With DFT (r2SCAN), we obtain for In$_{11}$MgBa (C2/m) a mean Bader charge (Ba) of 1.27 e, a mean Bader charge (Mg) of 1.46 e and a mean Bader charge (In) of -0.25 e.

With r2SCAN+rVV10, we obtain for Cs$_3$AsCl$_6$ (P2$_1$/c) an electron mass (along b) of 1.2 m_e, an electron mass (along a) of 1.5 m_e and an electron mass (normal to the ab plane) of 5.9 m_e.

Calculations on Gd$_2$O$_3$(110) (Ia-3) on top of ZnSe$_2$(110) (Pa-3) with r2SCAN+rVV10 with HSE06 band edges (remark: 4f levels left out) yield a valence offset (film less substrate) of -1.74 eV and a conduction offset (film less substrate) of 2.00 eV.

With DFT (r2SCAN), we obtain for ZnSe(001) covered by LaGa$_2$ an interface energy of -0.83 J/m².

With DFT (r2SCAN), we obtain for AgLiSe (Pmn2$_1$) an energy above hull of 21 meV/atom, a cohesive energy of 3.08 eV/atom and a density of 5.34 g/cm³.

With DFT (r2SCAN), we obtain for barium titanate (BaTiO$_3$) (Amm2) (+4.5% shear strain between [010] and [001]) (remark: without LO-TO splitting) a top optical phonon of 563 cm⁻¹. In the lab, unstrained BaTiO3 (Amm2) shows a highest zone-centre phonon of 532 cm⁻¹ (Raman scattering).

With r2SCAN+rVV10 with HSE06 band edges, we obtain for hafnium-site niobium ($\mathrm{Nb_{Hf}}$) in CdI2-type hafnium disulfide a zero phonon line (hole capture at charge 0) of 1.06 eV, a relaxation energy (hole capture at charge 0) of 0.32 eV, a mean phonon energy (hole capture at charge 0) of 34 meV, a lower bound on the Huang Rhys factor (hole capture at charge 0) of 9.3, a classical barrier to nonradiative capture (hole capture at charge 0) of 0.43 eV and an emission peak if radiative (hole capture at charge 0) of 0.74 eV.

Calculations on a hydrogen–vacancy defect pair ($\mathrm{H_{i}}$–$\mathrm{V_{Ge}}$) in alpha-quartz germanium dioxide with DFT (r2SCAN) (remark: v_Ge–H_i(-3) may not be converged; v_Ge–H_i can rearrange into a lower defect; v_Ge(-4) may not be converged; v_Ge can rearrange into a lower defect) yield a binding energy (positive if they attract) (v_Ge(-4) + H_i(+1) → v_Ge–H_i(-3)) of 3.99 eV.

With r2SCAN+rVV10, we obtain for Cs2NaYI6 (Fm-3m) an energy above hull of 10 meV/atom, a cohesive energy of 3.26 eV/atom, a density of 4.26 g/cm³ and a formation energy with spin-orbit coupling of -1.667 eV/atom.

Calculations on a vacancy on the silver sublattice ($\mathrm{V_{Ag}}$) in Ag$_2$ErTbSe$_4$ (Cmm2) with DD-RSH-CAM (remark: 4f levels left out) yield a transition level above valence band (0/-1) of 0.02 eV and a transition level below conduction band (0/-1) of 2.03 eV.

Calculations on La6Ru2Rh (C2/m) with DFT (r2SCAN) yield a magnetisation of 0.019 T and a spin polarisation at Fermi level of 17 %.

With r2SCAN+rVV10, we obtain for the Sr-terminated orthorhombic perovskite-type SrHfO$_3$(101)–K(110) interface (remark: this method failed a lab check: a work of adhesion's change between two substrates) a work of separation of 0.390 J/m², a work of adhesion (at most twice the metal's surface energy) of 0.265 J/m² and a contact angle of 0 degrees.

With DFT (r2SCAN), we obtain for Y$_6$Si$_3$TeS$_2$ (C2/m) a density of states within about 0.4 eV of the Fermi level of 0.232 states/eV per atom, a highest zone-centre vibration of the computed cell of 288.1 cm⁻¹ and an energy of mixing from Y2SiTe and Y2SiS in the P4/mmm structure of 9.209 meV/atom.

Calculations on the (33-1) surface of MgHg2Te3 (Cc) (ending in MgHg2Te3 over MgHg2Te3, from the bulk band edges) with hybrid DFT (HSE06) yield a surface ionization energy of 5.62 eV.

With DFT (r2SCAN), we obtain for Zn$_{13}$Ca (Fm-3c) a reflectance (450 nm) of 72 %, a reflectance (550 nm) of 70 %, a reflectance (633 nm) of 69 % and a reflectance (650 nm) of 68 %.

With SG4, we obtain for Zr2InAl (P4/mmm) a lowest optical phonon at the zone centre (negative if imaginary) of 105.7 cm⁻¹.

Calculations on thallium(I) sulfide (Tl$_2$S) (P-3m1) (on the lattice of Tl2Se) with DFT (r2SCAN) yield a mean distance to the nearest neighbour of 3.000 Å and a mean distance from the S site to its 6 nearest neighbours of 3.000 Å.

With r2SCAN with HSE06 band edges, we obtain for N on O's site in zircon-type ScAsO4 (I41/amd) (in the growth that favours it most) (remark: further charges may be stable) a formation energy with Fermi level in mid gap of 3.46 eV.

With DFT-PBEsol, we obtain for TiHfB$_4$ (Pmmm) (remark: without LO-TO splitting) a top optical phonon of 911 cm⁻¹.

Calculations on LaPtCuAl2 (P4/nmm) with DFT (r2SCAN) yield a states at the Fermi level per eV per atom of its element (La 5d) of 1.15, a states at the Fermi level per eV per atom of its element (La 4f) of 0.11, a states at the Fermi level per eV per atom of its element (Pt 5d) of 0.30, a states at the Fermi level per eV per atom of its element (Cu 3d) of 0.14 and a states at the Fermi level per eV per atom of its element (Al 3p) of 0.74.

With DFT (r2SCAN), we obtain for the (211) surface of Tb3Cu3Sb4 (I-43d) (ending in Cu over Sb) a work function of 4.72 eV.

With AM05, we obtain for AgSbO$_2$ (R-3m) a density of states within about 0.2 eV of the Fermi level of 1.046 states/eV per atom and a mean Fermi velocity of 2.695 10⁵ m/s.

Calculations on Rb2KRuO4 (C2) with DFT (r2SCAN) yield a field gradient Vzz (K) of -3.81 ×10²¹ V/m², a field gradient's asymmetry (K) of 0.78, a quadrupole coupling size (K) of 5.55 MHz, a highest NQR line (K) of 3.05 MHz, a field gradient Vzz (Ru) of 1.99 ×10²¹ V/m² and a field gradient's asymmetry (Ru) of 0.94.

With r2SCAN shifted to the HSE06 gap + spin-orbit coupling, we obtain for YbHCl (P4/nmm) a refractive index at long wavelengths of 2.25, an electronic permittivity of 5.08, a refractive index at 589 nm of 2.58, a birefringence at long wavelengths of 0.129, a birefringence at 589 nm of 0.340 and an onset of direct absorption at 1 per μm of 2.27 eV.

Calculations on C$_{17}$H$_{16}$N$_4$S (P-1) with r2SCAN+rVV10 yield an electron mass (at 5° from b) of 1.6 m_e, an electron mass (at 28° from [1−11]) of 5.9 m_e and an electron mass (at 16° from the normal to the ab plane) of 25 m_e.

With DFT (r2SCAN), we obtain for Sc$_4$CSeS$_2$ (P-1) (-1.2% biaxial strain in the (001) plane) a calculated band gap of 0.00 eV.

Calculations on YNi4Zn (P-6m2) with DFT (r2SCAN) yield a density of 7.85 g/cm³, an energy above competing phases of 23 meV/atom, a cohesive energy of 4.37 eV/atom and a states at Fermi level of 0.81 per eV per atom.

With DFT (r2SCAN), we obtain for La4NiPt2 (C2/m) an elastic constant (C44) of 13.2 GPa, an elastic constant (C55) of 13.2 GPa, an elastic constant (C66) of 16.0 GPa, an elastic constant (C15) of 3.5 GPa, an elastic constant (C25) of -3.7 GPa and an elastic constant (C35) of 2.1 GPa.

With RPBE, we obtain for the (10-14) face of HfLaN$_2$ (R-3m) an adsorption energy of whole N2 in RPBE of -0.22 eV.

With DFT (r2SCAN), we obtain for ZnGd$_3$O (Pm-3m) a bulk modulus of 79 GPa.

Calculations on ZnNiZr$_4$ (I422) with DFT (r2SCAN) yield a quadrupole coupling size (Ni) of 1.30 MHz, a highest NQR line (Ni) of 0.651 MHz, a field gradient Vzz (Zn) of 2.41 ×10²¹ V/m², a field gradient's asymmetry (Zn) of 0.00, a quadrupole coupling size (Zn) of 7.11 MHz and a highest NQR line (Zn) of 2.13 MHz.

With DFT (r2SCAN), we obtain for the XPS Fe 2p signal of grattarolaite (Fe$_3$O$_7$P) (reference: LaFePO, in space group 129) an initial state part of the shift of 1.02 eV.